DFT results

crystal  symmetry  case  method  calculated bandgap energy [eV]  experiment
Mn3OF5  P2/m  -  r2SCAN+U  0.23  -
TiMo3  Fm-3m  5 GPa  HSE06 hybrid DFT  0.00  -
cubic boron monoarsenide  -  -  DD-RSH-CAM with spin-orbit coupling  1.72  band gap = 1.82 eV (cubic (zinc blende), single crystal, 300 K, UV-visible absorption)
A15 Nb3Ga  -  -  HISS  0.00  band gap = 0 eV (a metal, no gap)